First-principles data

AlP0.75As0.25/GaP, strained to GaP (001) by HSE06 + spin-orbit coupling => electron barrier from the first layer into the second 0.612 eV, hole barrier from the first layer into the second -0.369 eV, computed first layer's gap 1.98 eV, computed second layer's gap 2.22 eV
barite-type BaBeF4 by DFT-r2SCAN => gap slope with pressure 101 meV/GPa, computed gap slope with log volume -6.08 eV, computed least direct gap slope with log volume -5.80 eV, hydrostatic bulk modulus 60.2 GPa
TiPd5Al in P4/mmm by DFT-r2SCAN => nearest neighbours (Pd–Al) 2.49 Å, nearest neighbours (Pd–Pd) 2.74 Å, nearest neighbours (Ti–Pd) 2.74 Å
Sb2Se3 in R-3c by r2SCAN+rVV10 (remark: has imaginary modes; without LO-TO splitting) => highest zone-center phonon frequency 194 cm⁻¹ [expt.: Sb2Se3 (orthorhombic Pbnm, Pnma): highest zone-centre phonon 213.3 cm⁻¹ (single crystal, Raman spectroscopy)]